* C₁₄H₁₄Cu₂I₂N₄ (P1̄): r2SCAN+rVV10 C24 1.8 GPa, C25 -5.6 GPa, C26 2.7 GPa, C34 -1.8 GPa, C35 10.3 GPa, C36 -1.6 GPa
* ZnMnO₂ (I4̄2d): r2SCAN+U F_vib(50 K) 57 meV/atom, F_vib(100 K) 55 meV/atom, F_vib(200 K) 43 meV/atom, F_vib(298 K) 24 meV/atom, F_vib(600 K) -74 meV/atom, F_vib(1000 K) -260 meV/atom
* HfNbSe₄ (C2/m): r2SCAN+rVV10 exfoliation energy (E_exf) 21.9 meV/Å^2, E_exf per atom 83 meV/atom, E_exf (lower-energy stacking) 22.1 meV/Å^2, monolayer DOS at EF 0.39 per eV per atom, work function of the layer 5.16 eV
* NaLiHgO₂ (Cccm): r2SCAN rigidity modulus 11 GPa, Young's modulus (Y) 31 GPa
* SrPtZnAl (R3m): r2SCAN bulk modulus B 68 GPa
* TiFeRuSi (F4̄3m), In replacing Si (InSi): r2SCAN with HSE06 band edges (0/−) defect level above the top of the valence band 0.00 eV, (0/−) defect level below the bottom of the conduction band 1.37 eV
* Rh(NH3)3Cl3 (P21/m): r2SCAN+rVV10 volumetric mass density 2.54 g/cm3
* In₂Sn₂S₃ (C2/c): r2SCAN+rVV10 In 5s PDOS at EF (states/eV/In atom) 0.008, In 5p PDOS at EF (states/eV/In atom) 0.037, Sn 5s PDOS at EF (states/eV/Sn atom) 0.005, Sn 5p PDOS at EF (states/eV/Sn atom) 0.027, S 3p PDOS at EF (states/eV/S atom) 0.007
* CsSrI₃ (Cmcm), (001) surface: r2SCAN surface energy 0.2 J/m^2
* HfCr6P4 (P-6m2): PBEsol+DMFT maximum PM-phase persistent d-shell moment 0.763 μ_B, maximum instantaneous local moment of a d shell 2.090 μ_B, mass enhancement factor 1.600
* Cu₃MgV₄O₁₄ (P1): r2SCAN+U theoretical smallest direct gap 2.17 eV
* Nb₂PdSe₄S₂ (C2/m): r2SCAN+rVV10 C11 43.1 GPa, C12 11.6 GPa, C13 22.4 GPa, C22 161 GPa, C23 26.8 GPa, C33 149 GPa
* rock-salt RbF (Fm-3m), (100) surface, ending in RbF over RbF: r2SCAN Δz of surface Rb (positive away from the slab center) 0.01 Å, Δz of surface F (positive away from the slab center) -0.05 Å
* Ti₈ON₃ (C2/m): r2SCAN theoretical Eg 0.0 eV
* ordered In₀.₂Al₀.₈Sb (Imm2), calculated at 600 K: r2SCAN+rVV10 median free path ℓ of the phonons that carry heat 230 nm, median group speed of heat-conducting phonon modes 2.3 km/s, thermal-conductivity-weighted median phonon lifetime 100 ps
* RbTiO(PO4) (Pna21), interstitial O, in the growth that favours it most: r2SCAN with HSE06 band edges E_form (EF at midgap) 2.19 eV
* Cmcm Pd3Te2(010) on Fm-3m CaO(100): r2SCAN+rVV10 d_min (film–substrate) 2.22 Å, dipole-induced potential shift at the interface 1.79 eV
* Ga3NPAs (P3m1), at 15 GPa: HSE06 theoretical Eg 0.0 eV
* HfMnNiAl₅ (I4mm): r2SCAN mean imaginary dielectric constant ε₂ due to interband transitions at wavelengths of 800 to 2500 nm 32
* monoclinic Cu₂SiS₃, negative charge carriers (e⁻): HSE06+SOC Seebeck coefficient at 900 K and a carrier concentration of 1e+18 cm⁻³ -682 μV/K, Seebeck coefficient at 900 K and a carrier concentration of 1e+19 cm⁻³ -486 μV/K, Seebeck coefficient at 900 K and a carrier concentration of 1e+20 cm⁻³ -305 μV/K, Seebeck coefficient at 900 K and a carrier concentration of 1e+21 cm⁻³ -156 μV/K
* Fe₂B₂O₅ (P1̄): vdW-DF2 theoretical Eg 0.3 eV; vs observed: band gap 3.6 eV (absorption edge from diffuse reflectance)
* Fr₂RbAt₃ (P3̄m1): HSE06 theoretical smallest direct gap 3.81 eV, bandgap calculated with spin–orbit coupling (SOC) 2.89 eV, theoretical direct band gap with SOC 2.89 eV
* AgCu₂PS₄ (Pmn2₁): r2SCAN B/G 2.77, vl 5.09 km/s, transverse acoustic velocity 2.51 km/s, Debye-averaged speed of sound 2.82 km/s, Debye temperature (ΘD) 317 K, theoretical minimum κL 0.80 W m-1 K-1
* SrIr₂Al₃ (Cmcm): r2SCAN electric field gradient (EFG) Vzz at strontium nuclei -5.09 ×10²¹ V/m², EFG asymmetry (Sr) 0.55, absolute value of the nuclear quadrupole coupling constant of strontium 37.6 MHz, highest nuclear quadrupole resonance frequency of strontium 6.11 MHz